How well do first-principles methods describe green phase BaYb2CuO5?

### Static dielectric constant
| source | value | notes |
|---|---|---|
| measured | 7.9 | ceramic, microwave frequency |
| B3LYP | 19.5 | calculated |

### Volume
| source | value | notes |
|---|---|---|
| measured | 13.28 Å³/atom | diffraction |
| BLYP | 14.4 Å³/atom | calculated |
| LDA | 12.55 Å³/atom | calculated |
| r²SCAN+D3 | 13.08 Å³/atom | calculated |
| RPBE | 14.33 Å³/atom | calculated |
| B3LYP | 13.74 Å³/atom | calculated |
| HSE06 | 13.27 Å³/atom | calculated |
| PBE | 13.73 Å³/atom | calculated |
| revPBE+D3 | 13.38 Å³/atom | calculated |
| HSEsol | 12.86 Å³/atom | calculated |
| PBEsol | 13.03 Å³/atom | calculated |
| r²SCAN+rVV10 | 13.07 Å³/atom | calculated |
| r²SCAN | 13.24 Å³/atom | calculated |
| r²SCAN+D4 | 13.13 Å³/atom | calculated |
| PBE0 | 13.27 Å³/atom | calculated |

### Bulk modulus
| source | value | notes |
|---|---|---|
| measured | 170 GPa | - |
| PBEsol | 124 GPa | calculated |
| PET-OMat, Reuss's bound at 300 K, on a structure that the potential relaxed and DFT didn't | 114 GPa | calculated |